Computed values

formula, space group, case, functional, atomic volume [Å3/atom], measured
hexagonal tantalum indium sulfide (TaInS2), "P-6m2, #187", +1.2% uniaxial strain along [0001], HSEsol, 20.1, -
rhombohedral titanium tin fluoride (TiSnF6), "R-3, #148", -, r²SCAN+U, 15.8, -
orthorhombic Ir-Pt-Cu-Ga compound IrPt4Cu9Ga2, "Cmmm, #65", -, r²SCAN+rVV10, 12.9, -
hexagonal iridium monoboride (IrB), "P63mc, #186", -, r²SCAN, 13.1, -
cubic boron nitride (BN), "F-43m, #216", -, r²SCAN+D4, 5.8, volume = 5.91 Å³/atom (diffraction)
tetragonal Y-Zr-Ru compound YZrRu2, "P4/mmm, #123", -, r²SCAN, 18.4, -
rhombohedral Er-Y-Al compound Er4YAl15, "R-3m, #166", -, r²SCAN, 18.8, -
triclinic K3Cu2HP4O14, "P-1, #2", -, r²SCAN, 13.5, -
tetragonal Mg-Zn-In compound Mg4ZnIn4, "I4/mmm, #139", -, r²SCAN, 22.1, -
orthorhombic Pd-Cu-Zn compound PdCu5Zn2, "Pbam, #55", -, r²SCAN, 12.4, -
cubic Ti-Mn-Al compound TiMn4Al, "F-43m, #216", -3% biaxial strain in the (111) plane, r²SCAN, 11.7, -
tetragonal lithia (Li2O), "P42/mnm, #136", -2.4% biaxial strain in the (110) plane, r²SCAN+D3(BJ)-ATM, 8.8, unstrained Li2O (Fm-3m): volume = 8.19 Å³/atom (diffraction)